First-principles data

Crystal  Symmetry  Case  Method  Shear modulus [GPa]  Young's modulus [GPa]  expt.
ZnPt₂Ca₂  Immm  -  r2SCAN meta-GGA  37  98  -
Pd₂HgTe₃  P3̄m1  -  r2SCAN+rVV10  19  52  -
ReB2-type manganese diboride  P6₃/mmc  spin-restricted  DFT (PBE)  235  553  -
InIrSc  Pnma  spin-restricted  r2SCAN meta-GGA  21  59  -
K3Nb2W2O12  P-4m2  -  DFT (PBE)  97  240  -
WCrB  P-62m  -  DFT (PBE)  194  484  -
Th2Re3Mn  P63/mmc  -  r2SCAN meta-GGA  34  97  -
CsPt2Hg2  I4/mmm  -  r2SCAN+rVV10  23  61  -
CrSi2  Fddd  -  r2SCAN meta-GGA  156  377  CrSi2 (P6222): shear modulus 153.3 GPa (single crystal), Young's modulus 347 GPa
ordered Hg₀.₈Cd₀.₂O  Ama2  -  r2SCAN+rVV10  14  40  -
TiCaN₂  R3̄m  -  r2SCAN meta-GGA  145  348  -
CdHg₂Tl₂Se₄  C2/m  -  r2SCAN+rVV10  12  31  -
Be₂B₃  I4̄  -  DFT (PBE)  198  449  -
Mg₂BaGe₂  I4/mmm  -  DFT (PBE)  33  79  -
NbMoN2  P63/mmc  -  r2SCAN meta-GGA  241.5  589  -
Be₂YbN₂  Fddd  -  DFT (PBE)  88.7  225  -